{"compound": "Cd₄HgSeTe₄", "space_group": "No. 82", "system": "ε_[110] = -2.4%, uniaxial", "method": "r2SCAN", "lowest Γ-point phonon frequency excluding acoustic modes (imaginary reported as negative) [1/cm]": 31.34}
{"compound": "intermetallic Sc₂Ni₂Sn", "space_group": "No. 71", "method": "PBEsol", "lowest Γ-point phonon frequency excluding acoustic modes (imaginary reported as negative) [1/cm]": 90.07}
{"compound": "yttrium scandium oxide (Y₃ScO₆)", "space_group": "No. 148", "system": "+2% [11-20] uniaxial strain, lateral dimensions fixed", "method": "r2SCAN", "lowest Γ-point phonon frequency excluding acoustic modes (imaginary reported as negative) [1/cm]": 106.4, "average high-frequency dielectric constant": 3.851, "static refractive index n(0) averaged over directions": 1.962}
{"compound": "intermetallic Ti₃AuZn₂", "space_group": "No. 99", "method": "PET-OMat-S (machine-learned potential)", "lowest Γ-point phonon frequency excluding acoustic modes (imaginary reported as negative) [1/cm]": 90.85}
{"compound": "strontium calcium oxide (SrCaO₂)", "space_group": "No. 166", "method": "AM05", "lowest Γ-point phonon frequency excluding acoustic modes (imaginary reported as negative) [1/cm]": 138.4}
{"compound": "BeZn₃S₂Se₂", "space_group": "No. 35", "method": "r2SCAN", "lowest Γ-point phonon frequency excluding acoustic modes (imaginary reported as negative) [1/cm]": 83.10, "average high-frequency dielectric constant": 5.744, "static refractive index n(0) averaged over directions": 2.397}
{"compound": "scandium gallium fluoride (ScGaF₆)", "space_group": "No. 148", "method": "PBEsol", "lowest Γ-point phonon frequency excluding acoustic modes (imaginary reported as negative) [1/cm]": 65.23, "average high-frequency dielectric constant": 2.274, "static refractive index n(0) averaged over directions": 1.508, "optical birefringence (extraordinary minus ordinary)": 0.005}
{"compound": "RaMgPH", "space_group": "No. 156", "system": "-0.5% (0001) biaxial strain", "method": "PBEsol", "lowest Γ-point phonon frequency excluding acoustic modes (imaginary reported as negative) [1/cm]": 124.7, "average high-frequency dielectric constant": 7.936, "static refractive index n(0) averaged over directions": 2.817, "optical birefringence (extraordinary minus ordinary)": -0.076}
{"compound": "intermetallic Y₃PtNi₂", "space_group": "No. 123", "method": "PBEsol", "lowest Γ-point phonon frequency excluding acoustic modes (imaginary reported as negative) [1/cm]": 57.74}
{"compound": "intermetallic RuGa₂", "space_group": "No. 70", "system": "-2% (100) biaxial strain", "method": "r2SCAN", "lowest Γ-point phonon frequency excluding acoustic modes (imaginary reported as negative) [1/cm]": 68.21, "isotropic average of the lattice thermal conductivity tensor at 300 K [W/mK]": 9.563, "average lattice thermal conductivity of the isotopically pure crystal at 300 K [W/mK]": 9.840, "lab value": "unstrained RuGa2 (Fddd): thermal conductivity = 7 W/(m K) (polycrystal, 95% dense, 295 K, laser flash)"}
{"compound": "niobium gallium silicide (Nb₄GaSi)", "space_group": "No. 97", "method": "HSE06", "lowest Γ-point phonon frequency excluding acoustic modes (imaginary reported as negative) [1/cm]": 131.5}
{"compound": "cadmium lead arsenide (CdPbAs₂)", "space_group": "No. 115", "method": "vdW-DF2", "lowest Γ-point phonon frequency excluding acoustic modes (imaginary reported as negative) [1/cm]": 31.46}